Computed values

compound & symmetry & case & lab value & theory & result \\
\hline
CsPbTmBr6 & P312 & - & - & r2SCAN+rVV10 & splitting of the top two valence bands 0.53 eV \\
Ni$_2$SiO$_4$ spinel & - & - & longitudinal speed of sound 8.486 km/s (spinel, single crystal, 298 K, Hill average of single-crystal constants, Brillouin scattering), transverse speed of sound 4.5 km/s (spinel, polycrystal, sample density 5.12 g/cm3), mean speed of sound 4.997 km/s (measured elastic constants), Debye temperature 708 K (single crystal, from elastic constants, mean sound speed from measured single-crystal elastic constants) & r2SCAN+U & Pugh's ratio B/G 2.04; longitudinal acoustic velocity 8.35 km/s; transverse elastic wave velocity v$_t$ 4.54 km/s; mean sound velocity v$_m$ 5.07 km/s; Debye characteristic temperature 717 K; minimum phonon thermal conductivity 2.2 W/m-K \\
KC6OF5·2H2O & C2/c & - & - & r2SCAN+rVV10 & elastic constant C$_{44}$ 5.9 GPa; elastic constant C$_{55}$ 8.2 GPa; elastic constant C$_{66}$ 9.5 GPa; elastic constant C$_{15}$ -5.0 GPa; elastic constant C$_{25}$ -2.3 GPa; elastic constant C$_{35}$ 2.4 GPa \\
D022 TaPd$_3$ & - & - & - & r2SCANh & net spin moment 0.00 μB per atom \\
Zr$_2$NTe$_2$ & P-3m1 & - & - & DFT (r2SCAN) & volume 22.2 Å3/atom \\
Sc3ZrRh4 & R-3m & - & - & DFT (r2SCAN) & reflectance (λ = 450 nm) 32 %; reflectance (λ = 550 nm) 38 %; reflectance (λ = 633 nm) 52 %; reflectance (λ = 650 nm) 53 % \\
Zr$_4$Au$_3$ & I4/mmm & - & - & DFT (r2SCAN) & maximum ρλ over the transport axes 29.3 ×10⁻¹⁶ Ω m² \\
Cd$_3$ZnSe$_4$ & P-43m & - & - & r2SCAN and r2SCAN+rVV10 & highest linear electro-optical (Pockels) coefficient 4.08 pm/V; largest EO figure of merit n³r 68.1 pm/V; maximum electro-optic figure of merit n³r/ε (ε along the field) 6.92 pm/V; refraction index 2.555 \\
C14H12CoN4O5 & C2/m & - & - & r2SCAN+rVV10 & m*$_e$ (∥ layers) 9.7 m0; electron DOS effective mass 4.8 m0; conduction band effective density of states N$_c$ at 300 K 2.6e+20 per cm³; energy offset of the next same-spin conduction band 0.12 eV; energy of the opposite-spin conduction band minimum above the CBM 0.01 eV; hole eff. mass 13 m0 \\
CaCe$_2$O$_4$ & Fd-3m & - & - & WC & largest single-site spin moment (m$_{max}$) 0.874 μB \\
Ni8RuSe8 & Fm-3m & - & - & hybrid DFT (HSE06) & calculated band gap 0.00 eV \\
BaCa$_2$F$_6$ & C2/m & - & - & DFT (r2SCAN) & Fröhlich α (electrons) 5.49; electron polaron stabilization energy 230 meV; electron polaron effective mass 3.2 m0; Fröhlich coupling constant α for holes 22.6; average energy of the polar longitudinal-optic modes 39 meV \\
CaFeOS & P2$_1$ & (100) biaxial strain, ε = +1.2% & - & hybrid DFT (HSE06) & maximum distance from Ca to its first-shell neighbors 2.317 Å \\
(105) Zr$_2$SnO$_2$ surface & I4/mmm & - & - & DFT (r2SCAN) & γ$_{surf}$ 1.13 J/m^2 \\
Ba$_5$CaMg$_6$ & Immm & - & - & DFT (r2SCAN) & minimum Ca–Mg interatomic distance 3.50 Å; minimum Ba–Mg interatomic distance 3.64 Å \\
Na$_2$SnI$_4$ & Cmmm & - & - & DFT (r2SCAN) & calculated band gap 2.66 eV \\